DFT results

amorphous Zr₀.₅₃Sr₀.₄₇O₁.₁₇N₀.₂₄ by r2SCAN+rVV10 (remark: a learned potential made the glass) -> Cahill-Pohl minimum thermal conductivity at 300 K 0.79 W/(m K), Cahill-Pohl minimum thermal conductivity at high temperature 0.86 W/(m K), longitudinal speed of sound 4.83 km/s, transverse speed of sound 2.50 km/s
monoclinic K₂ErYTe₄ (#10) by r2SCAN+rVV10 -> electron mass (along b) 0.44 m_e, electron mass (at 4° from a) 0.45 m_e, electron mass (at 4° from the normal to the ab plane) 0.77 m_e
tetragonal Cu₂AlBSe₄ (#82), at 300 K by DFT-r2SCAN -> frequency below which heat is carried (50%) 37 cm-1, frequency below which heat is carried (90%) 73 cm-1
tetragonal Zn₂SnSiAs₄ (#121), (110) facet, terminated by half a layer of Zn over As, from the bulk band edges by DFT-HSE06 -> surface ionization energy 4.92 eV
cubic TcSi (#198) by DFT-r2SCAN -> bulk modulus 242 GPa
InP/ZnSe0.4375Te0.5625 on InP(110) by HSE06 + SOC (remark: this method failed a lab check: barrier for electrons) -> electron barrier from the first layer into the second 0.612 eV
triclinic KOsONBr₅ (#2) by r2SCAN+rVV10 -> field gradient Vzz (K) -0.69 ×10²¹ V/m², field gradient's asymmetry (K) 0.60, quadrupole coupling size (K) 1.01 MHz, highest NQR line (K) 0.532 MHz, field gradient Vzz (O) 8.26 ×10²¹ V/m², field gradient's asymmetry (O) 0.02
tetragonal YNi₄Al₈ (#139) by DFT-r2SCAN -> permittivity at 633 nm (ε1) 1.7, permittivity at 633 nm (ε2) 16
rhombohedral GaCrV₃Se₈ (#160), at 600 K by DFT-r2SCAN -> frequency below which heat is carried (50%) 40 cm-1, frequency below which heat is carried (90%) 76 cm-1
cubic Mg₂RuH₆ (#225), +1% uniaxial strain along [111] by HSE06+BSE -> refractive index at 589 nm with excitons 2.407
orthorhombic Hf₂SnVO₈ (#35) by DFT-PBEsol -> elastic Debye temperature 524.8 K
trigonal In₅AlP₂As₄ (#156) by DFT-PBEsol -> elastic constant C33 119.6 GPa, elastic constant C44 23.68 GPa, Poisson's ratio (Hill average) 0.297, Vickers hardness (empirical estimate) 4.293 GPa
rhombohedral Rb₃NaTh₃S₈ (#166) by r2SCAN+rVV10 -> distance to the next valence band 0.00 eV
monoclinic Zn₂(SeO₄)(TeO₃) (#4) by DFT-r2SCAN -> elastic constant (C46) -2.6 GPa
monoclinic InGaAl₈As₄P₆ (#6), +1.5% biaxial strain in the (001) plane, other dimensions held by DFT-PBEsol -> hole mass (harmonic mean over directions) 0.258 m_e, energy relative to the unstrained cell 5.672 meV/atom, mean in-plane stress, positive in tension 2.729 GPa
Rb2AgVS4 (Fddd) by r2SCAN+rVV10 -> distance to the next valence band 0.00 eV
RbNbS6 (Cc) by r2SCAN+rVV10 -> mean electron effective mass 6.20 m_e
scheelite-type barium tungstate (#88) by DFT-r2SCAN -> shear modulus (Hill average) 26.24 GPa, Young's modulus (Hill average) 69.18 GPa, elastic constant C11 98.91 GPa, elastic constant C12 58.17 GPa, elastic constant C13 44.31 GPa, elastic constant C33 85.38 GPa
amorphous Ta2O5, interstitial H, mean over sites, Fermi level at the valence band's top, against H2 molecules by DFT-HSE06 (remark: this method failed its lab check; a learned potential made the glass) -> formation energy (charge +1) -3.74 eV, formation energy (charge -1) 4.58 eV
hexagonal HfZrCTe (#186) by DFT-r2SCAN -> shear modulus 100 GPa, Young's modulus 245 GPa, Poisson ratio 0.22, density 9.49 g/cm³, hydrostatic bulk modulus 146 GPa, universal anisotropy index 0.05
trigonal SrPdCr₂O₈ (#147) by DFT-r2SCAN -> other spins edge below the valence band top 0.62 eV, other spins edge above the conduction band bottom 0.51 eV
trigonal RbKZn₂BiAs (#156) by r2SCAN+rVV10 -> permittivity at 633 nm (ε1) 12, permittivity at 633 nm (ε2) 3.6
Sc3TiN4 (Cmmm) by DFT-r2SCAN -> wavelength (dip in reflectance) 720 nm, reflectance (dip in reflectance) 5 %
orthorhombic BaGdGe₂ (#63) by DFT-PBEsol -> density of states within about 0.2 eV of the Fermi level 0.681 states/eV per atom, spin polarisation near the Fermi level 4.79 %, largest spin moment on one atom 7.036 μB
tetragonal Rb₂SnTe₅ (#140) by r2SCAN+rVV10 -> bulk modulus 20 GPa
orthorhombic KAuS₅ (#72), vacancy on the S sublattice (V_S), site 16k at 0.21 0.18 0.11, in the growth that favours it most by r2SCAN with HSE06 band edges (remark: further charges may be stable; From another starting structure this defect rearranged the whole cell, so a lower form exists, its energies are upper limits, and its levels may be wrong) -> formation energy with Fermi level in mid gap 0.46 eV
RbNdTe4 (P4/nbm) by r2SCAN+rVV10 -> hole mass (in the ab plane) 0.27 m_e, hole mass (along c) 28 m_e
C5H6N2O5 (P-1), at 6 GPa by rVV10 -> volume 7.4 Å³/atom; vs observed: C5H6N2O5 (P-1) at ambient pressure: volume 9.51 Å³/atom (298 K, diffraction)
P6₃22 Ni₃N(0001)/Fm3̄m Na₂Te(111) stack by r2SCAN+rVV10 (remark: this method failed a lab check: work of separation) -> work of separation 0.896 J/m²
interface between Bi(0001) and TaN(001) (rock salt structure) by r2SCAN+rVV10 -> contact angle 0 degrees, spacing 2.78 Å
I4₁/amd ZrSiO₄(110)/Fm3̄m MgO(100) by r2SCAN+rVV10 with HSE06 band edges -> valence offset (film less substrate) -1.74 eV, conduction offset (film less substrate) -1.94 eV
orthorhombic Nb₂B₃ (#63) by DFT-r2SCAN -> phonon-limited resistivity at 300 K along the best direction in r2SCAN, with any correction for spin-orbit coupling 8.97 μΩ cm